First-principles data

- Mn8Al9Si7 (P4mm): DFT-r2SCAN (remark: the magnetic order is undecided) site magnetic moment (max.) 2.83 μ_B, spontaneous magnetization 0.09 T, absolute value of the spin polarization at EF 44 %, energy advantage of parallel spin alignment over the best alternative arrangement 0.0 meV per magnetic atom
- ZrMnCoRh (F-43m): DFT-r2SCAN site magnetic moment (max.) 3.88 μ_B, spontaneous magnetization 0.98 T, absolute value of the spin polarization at EF 60 %, energy advantage of parallel spin alignment over the best alternative arrangement 97 meV per magnetic atom
- Fe6Co3Sn7 (R-3m): DFT-PBE site magnetic moment (max.) 2.07 μ_B, spontaneous magnetization 0.00 T, absolute value of the spin polarization at EF 0.0 %, energy advantage of parallel spin alignment over the best alternative arrangement -20 meV per magnetic atom
- KIrCl2F4 (C2/c): DFT-r2SCAN site magnetic moment (max.) 0.82 μ_B, spontaneous magnetization 0.00 T, energy advantage of parallel spin alignment over the best alternative arrangement -2.9 meV per magnetic atom
- EuMg2In5 (P4/mmm): DFT-PBE site magnetic moment (max.) 6.81 μ_B, spontaneous magnetization 0.00 T, absolute value of the spin polarization at EF 0.0 %, energy advantage of parallel spin alignment over the best alternative arrangement -14 meV per magnetic atom
- HgNiO2 (P63/mmc): r2SCAN+rVV10 site magnetic moment (max.) 1.59 μ_B, spontaneous magnetization 0.00 T, energy advantage of parallel spin alignment over the best alternative arrangement -37.5 meV per magnetic atom
- Ca(O2)2 (calcium superoxide) (C2): DFT-r2SCAN site magnetic moment (max.) 0.31 μ_B, spontaneous magnetization 0.00 T, energy advantage of parallel spin alignment over the best alternative arrangement -1 meV per magnetic atom
- monoclinic perovskite bismuth manganese trioxide (C2/c): r2SCAN+rVV10 site magnetic moment (max.) 3.77 μ_B, spontaneous magnetization 0.78 T, absolute value of the spin polarization at EF 100 %, energy advantage of parallel spin alignment over the best alternative arrangement 53 meV per magnetic atom [lab value: saturation moment per atom = 0.72 μB (monoclinic perovskite); BiMnO3 (monoclinic perovskite, C2): ordered moment = 3.2 μB (for Mn, 20 K, neutron powder diffraction)]
- Sr6Mn5Re6O32 (R-3): r2SCAN+U (remark: the magnetic order is undecided) site magnetic moment (max.) 4.16 μ_B, spontaneous magnetization 0.08 T, energy advantage of parallel spin alignment over the best alternative arrangement -10 meV per magnetic atom
- KNp2O6 (P4/mmm): DFT-r2SCAN site magnetic moment (max.) 1.44 μ_B, spontaneous magnetization 0.24 T, absolute value of the spin polarization at EF 100 %, energy advantage of parallel spin alignment over the best alternative arrangement 27 meV per magnetic atom
- Mn6PtGa (P-6m2): DFT-r2SCAN site magnetic moment (max.) 3.89 μ_B, spontaneous magnetization 0.77 T, absolute value of the spin polarization at EF 23 %, energy advantage of parallel spin alignment over the best alternative arrangement -108 meV per magnetic atom
- CsMnCrTe2 (I-4m2): r2SCAN+rVV10 site magnetic moment (max.) 4.16 μ_B, spontaneous magnetization 0.00 T, energy advantage of parallel spin alignment over the best alternative arrangement -430 meV per magnetic atom
- CsVF3 (R-3m): DFT-r2SCAN site magnetic moment (max.) 2.23 μ_B, spontaneous magnetization 0.00 T, energy advantage of parallel spin alignment over the best alternative arrangement -101 meV per magnetic atom
- BaCuFeF7 (Imma): DFT-PBE site magnetic moment (max.) 3.74 μ_B, spontaneous magnetization 0.28 T, absolute value of the spin polarization at EF 100 %, energy advantage of parallel spin alignment over the best alternative arrangement 46 meV per magnetic atom
- LiFeS2 (Cm): DFT-r2SCAN site magnetic moment (max.) 3.45 μ_B, spontaneous magnetization 0.00 T, energy advantage of parallel spin alignment over the best alternative arrangement -415 meV per magnetic atom
- β-chromium oxide hydroxide (Pmn21): r2SCAN+rVV10 site magnetic moment (max.) 2.37 μ_B, spontaneous magnetization 0.00 T, energy advantage of parallel spin alignment over the best alternative arrangement -16 meV per magnetic atom
- RuPd6Pt9P2 (C2/m): DFT-r2SCAN (remark: the magnetic order is undecided) site magnetic moment (max.) 1.59 μ_B, spontaneous magnetization 0.10 T, absolute value of the spin polarization at EF 5 %, energy advantage of parallel spin alignment over the best alternative arrangement 1 meV per magnetic atom
- Li4Mn2Sb3 (Cc): DFT-r2SCAN site magnetic moment (max.) 4.30 μ_B, spontaneous magnetization 0.52 T, absolute value of the spin polarization at EF 100 %, energy advantage of parallel spin alignment over the best alternative arrangement 42 meV per magnetic atom
- Rb2OsO4 (P63/mcm): DFT-r2SCAN site magnetic moment (max.) 0.73 μ_B, spontaneous magnetization 0.19 T
- LuMn3BeSi (P-6m2): DFT-r2SCAN site magnetic moment (max.) 3.20 μ_B, spontaneous magnetization 0.00 T, absolute value of the spin polarization at EF 0.0 %, energy advantage of parallel spin alignment over the best alternative arrangement -110.8 meV per magnetic atom
- MnSbO4 (I41md): r2SCAN+rVV10 site magnetic moment (max.) 3.41 μ_B, spontaneous magnetization 0.71 T, energy advantage of parallel spin alignment over the best alternative arrangement 53 meV per magnetic atom
- VCo5Pt2 (Amm2): DFT-r2SCAN site magnetic moment (max.) 2.09 μ_B, spontaneous magnetization 0.87 T, absolute value of the spin polarization at EF 37 %
- CuFeSe2 (copper iron diselenide) (P-42m): DFT-r2SCAN site magnetic moment (max.) 3.38 μ_B, spontaneous magnetization 0.00 T, energy advantage of parallel spin alignment over the best alternative arrangement -417.4 meV per magnetic atom
- ThMnSi (Pnma): DFT-r2SCAN site magnetic moment (max.) 3.54 μ_B, spontaneous magnetization 0.00 T, absolute value of the spin polarization at EF 0.0 %, energy advantage of parallel spin alignment over the best alternative arrangement -121 meV per magnetic atom
- MnHF (Pmn21): DFT-r2SCAN site magnetic moment (max.) 3.84 μ_B, spontaneous magnetization 0.00 T, energy advantage of parallel spin alignment over the best alternative arrangement -119 meV per magnetic atom
- Mn2O3 (dimanganese trioxide) (Fdd2): r2SCAN+rVV10 site magnetic moment (max.) 3.19 μ_B, spontaneous magnetization 0.00 T, energy advantage of parallel spin alignment over the best alternative arrangement -20 meV per magnetic atom [lab value: Mn2O3 (Pbca): ordered moment = 3.5 μB (for Mn, 2 K, neutron powder diffraction)]
- Mn4NiRh2Pd (P4/mmm): DFT-r2SCAN site magnetic moment (max.) 3.90 μ_B, spontaneous magnetization 1.92 T, absolute value of the spin polarization at EF 37 %, energy advantage of parallel spin alignment over the best alternative arrangement 65 meV per magnetic atom
- GdRhBi (P-62m): DFT-r2SCAN site magnetic moment (max.) 7.08 μ_B, spontaneous magnetization 1.24 T, absolute value of the spin polarization at EF 8 %, energy advantage of parallel spin alignment over the best alternative arrangement 1 meV per magnetic atom
- Bi2Ru2O7 (Fd-3m): DFT-r2SCAN site magnetic moment (max.) 0.97 μ_B, spontaneous magnetization 0.00 T, absolute value of the spin polarization at EF 0.0 %, energy advantage of parallel spin alignment over the best alternative arrangement -79 meV per magnetic atom
- CsMn(OH)4 (P-1): r2SCAN+rVV10 site magnetic moment (max.) 3.30 μ_B, spontaneous magnetization 0.00 T, energy advantage of parallel spin alignment over the best alternative arrangement -6.6 meV per magnetic atom
- ZrB6 (Pm-3m): DFT-r2SCAN site magnetic moment (max.) 0.89 μ_B, spontaneous magnetization 0.00 T, energy advantage of parallel spin alignment over the best alternative arrangement -104 meV per magnetic atom
- YMnFeO4 (C2/m): DFT-r2SCAN site magnetic moment (max.) 3.84 μ_B, spontaneous magnetization 0.00 T, energy advantage of parallel spin alignment over the best alternative arrangement -197 meV per magnetic atom